DFT results

GaAlN₂ (space group P3m1) | PBE+D3 | average electron effective mass 0.23 mₑ
CaBe₂N₂ (space group P3̄m1) | GGA-PBE | ρ 3.10 g cm⁻³ | E_compound − E_competing phases 86 meV per atom | cohesion energy 4.99 eV per atom
MgCNi₃ (space group Pm3̄m) | revPBE | near-Fermi-level density of states (DOS, window half-width ≈ 0.2 eV) 0.918 states/eV per atom
Sc₂O₂ICl (space group Pmm2) | r²SCAN+D4 (remark: or more) | heaviest principal electron mass 50 mₑ | maximum eigenvalue of the hole effective-mass tensor 50 mₑ
MoSeTe (space group R3m), 2D sheet, 4 layers thick | MACE-MPA-0+D3(BJ) (machine-learned potential) | cleaving energy 0.62 J/m2
K₃Pd₄Au₁₁ (space group P6/mmm) | r²SCAN | net spin moment 0.00 μB per atom
La4N2S3 (space group Pnnm) | r²SCAN+rVV10 | ρ 5.38 g cm⁻³ | E_compound − E_competing phases -43 meV per atom | cohesion energy 6.21 eV per atom
TaO2(OH) (space group Ima2) | r²SCAN+rVV10 | cell volume per atom 12.1 A^3/atom
MgZr3Fe8 (space group P-4m2) | r²SCAN, from the Fermi surface | mean plasma frequency 2.77 eV
zinc-blende ZnS (space group F4̄3m), biaxial ε∥ = +3%, (001) plane | TPSS | cell volume per atom 20.2 A^3/atom [expt.: unstrained ZnS (F-43m): volume = 20.51 Å³/atom (diffraction)]
ScTaS₄ (space group P2) | r²SCAN+rVV10 | ρ 4.60 g cm⁻³ | E_compound − E_competing phases 15 meV per atom | cohesion energy 5.67 eV per atom
Li₄CuCl₅ (space group I4/m) | r²SCAN+rVV10 | formation energy from the elements -1.79 eV per atom